DFT results

We ran r²SCAN on Y4Pt2Ag [R-3m] and found that its colour CIELAB (L*) is 72, its colour CIELAB (a*) is 12, its colour CIELAB (b*) is 15 and its colour CIELAB (C*) is 19.
When Li<sub>3</sub>BP<sub>2</sub>O<sub>8</sub> [#2] is calculated with r2SCAN with spin–orbit coupling, the valence spin splitting is 0.00 meV, the valence spin splitting coefficient α is 0.00 eV Å, the conduction spin splitting is 0.00 meV and the conduction spin splitting coefficient α is 0.00 eV Å.
We ran r2SCAN+U on Co3OF5 [Cm] and found that its mean Bader basin volume (Co) is 8.8 Å³, its mean Bader basin volume (O) is 13.0 Å³ and its mean Bader basin volume (F) is 12.4 Å³.
We ran r²SCAN on LiZr<sub>2</sub>S<sub>3</sub> [#194] (remark: the magnetic order is undecided) and found that its largest atomic moment is 0.12 μB, its magnetisation is 0.06 T, its size of the spin polarisation at Fermi level is 38 % and its lead of parallel spins over the best other order is 3 meV per magnetic atom.
When Nb2Ni3Se8 [Pbam] is calculated with r²SCAN, the mean electron effective mass is 0.59 m_e.
When LiAgS [Cmme] is calculated with r²SCAN, the field gradient Vzz (Li) is 0.043 ×10²¹ V/m², the field gradient's asymmetry (Li) is 0.92, the quadrupole coupling size (Li) is 0.042 MHz, the highest NQR line (Li) is 0.024 MHz, the field gradient Vzz (Ag) is -19.4 ×10²¹ V/m² and the field gradient's asymmetry (Ag) is 0.10.
We ran optB86b-vdW on LaPdBi [F-43m] and found that its lattice constant a is 6.894 Å. Experiment gives it a = 6.82 Å.
When BaScO<sub>2</sub>F [#123] is calculated with r²SCAN, the elastic constant (C11) is 252 GPa, the elastic constant (C12) is 89.4 GPa, the elastic constant (C13) is 57.7 GPa, the elastic constant (C33) is 245 GPa, the elastic constant (C44) is 65.7 GPa and the elastic constant (C66) is 94.2 GPa.
We ran r2SCAN+rVV10 shifted to the HSE06 gap on Ca<sub>3</sub>GdSb<sub>3</sub> [#9] and found that its refractive index at long wavelengths is 3.48, its electronic permittivity is 12.1, its refractive index at 589 nm is 4.08, its birefringence at long wavelengths is 0.078, its birefringence at 589 nm is 0.340 and its onset of direct absorption at 1 per μm is 1.25 eV.
When FeGaAlRhO<sub>6</sub> [#8] is calculated with r2SCAN+U, the density is 5.45 g/cm³ and the energy above competing phases is 53 meV/atom.
When Ca<sub>5</sub>Zr<sub>3</sub>F<sub>22</sub> [#18] is calculated with r²SCAN (remark: signs depend on the cell's orientation), the ions' part of the Pockels coefficient (r52) is 0.23 pm/V, the ions' part of the Pockels coefficient (r63) is -0.18 pm/V and the ions' part of the Pockels coefficient (r41) is 0.00 pm/V.
We ran r2SCAN+rVV10 on the 121Sb Mössbauer spectrum of La3Au3Sb4 [I-43d] and found that its isomer shift against InSb (Sb) is 0.36 mm/s, its quadrupole coupling (Sb) is 10.49 mm/s, its field gradient Vzz (Sb) is -23.9 ×10²¹ V/m² and its field gradient's asymmetry (Sb) is 0.00.
When HfSn<sub>2</sub>O<sub>6</sub> [#136] is calculated with r2SCAN+rVV10, the net magnetic moment is 0.00 μB/atom.
We ran HISS on ordered Sn<sub>0.75</sub>Si<sub>0.25</sub>O<sub>2</sub> [#71] and found that its computed smallest direct gap is 4.588 eV.
When Fe<sub>2</sub>Co<sub>2</sub>Pt<sub>3</sub> [#65] is calculated with r²SCAN, the colour CIELAB (L*) is 83, the colour CIELAB (a*) is 0.00, the colour CIELAB (b*) is 1 and the colour CIELAB (C*) is 1.
When Ge3Sb2O9 [P63/m] is calculated with r2SCAN+rVV10, the electrons per atom (filled shells, Sb 5p) is 1.4, the band centre from the valence band top (filled shells, Sb 5p) is -3.61 eV, the electrons per atom (filled shells, O 2p) is 5.0 and the band centre from the valence band top (filled shells, O 2p) is -3.28 eV.
When half-Heusler YNiBi(110) surface (outermost layer YNiBi, subsurface YNiBi) is calculated with r²SCAN, the outer atoms move out from slab middle (Y) is -0.08 Å, the outer atoms move out from slab middle (Ni) is -0.22 Å and the outer atoms move out from slab middle (Bi) is 0.17 Å.
When AgScSi<sub>2</sub>O<sub>6</sub> [#15] is calculated with r²SCAN, the shear modulus is 57.1 GPa, the Young's modulus is 148 GPa, the Poisson ratio is 0.30, the density is 4.33 g/cm³, the hydrostatic bulk modulus is 121 GPa and the universal anisotropy index is 0.54.
When electrons as charge carriers in AuGaO<sub>2</sub> [#166] is calculated with r2SCAN with spin–orbit coupling (remark: The undoped crystal's own electrons and holes change the coefficient by 10 μV/K or more up to 10¹⁸ per cm³ at 300 K, up to 10¹⁹ at 600 K and up to 10²⁰ at 900 K, and the second set's often at heavier doping and lower temperature too. Those values, of which some even have their sign reversed, hang on the gap, and on giving electrons and holes the same relaxation time. r2SCAN usually makes a gap too narrow. HSE06 gives these bands a gap of 0.94 eV), the Seebeck coefficient at 600 K (doping 1e+18 per cm³) is 52 μV/K, the Seebeck coefficient at 600 K (doping 1e+19 per cm³) is -57 μV/K and the Seebeck coefficient at 600 K (doping 1e+20 per cm³) is -112 μV/K.
We ran r²SCAN on zinc monosulfide [#156] and found that its volume is 19.6 Å³/atom. As measured, ZnS (P63mc) has a volume of 19.81 Å³/atom (diffraction).
We ran rev-vdW-DF2 on Tl<sub>2</sub>SrSnTe<sub>4</sub> [#121] and found that its lowest optical phonon at the zone centre (negative if imaginary) is 17.67 cm⁻¹.
When Sc substituting for Y in Y2Zn2In [P4/mbm] (1 in 12) is calculated with HSE03, the density of states within about 0.4 eV of the Fermi level is 0.597 states/eV per atom.
When ordered YMg<sub>0.5</sub>Zn<sub>0.5</sub> [#123] is calculated with r²SCAN, the electrons per atom (filled shells, Y 4d) is 2.5, the band centre from the Fermi level (filled shells, Y 4d) is -1.38 eV, the electrons per atom (filled shells, Zn 3d) is 9.9 and the band centre from the Fermi level (filled shells, Zn 3d) is -7.14 eV.
When Ti<sub>5</sub>Rh<sub>6</sub>Pd [#71] is calculated with r²SCAN, the wavelength (dip in reflectance) is 580 nm and the reflectance (dip in reflectance) is 52 %.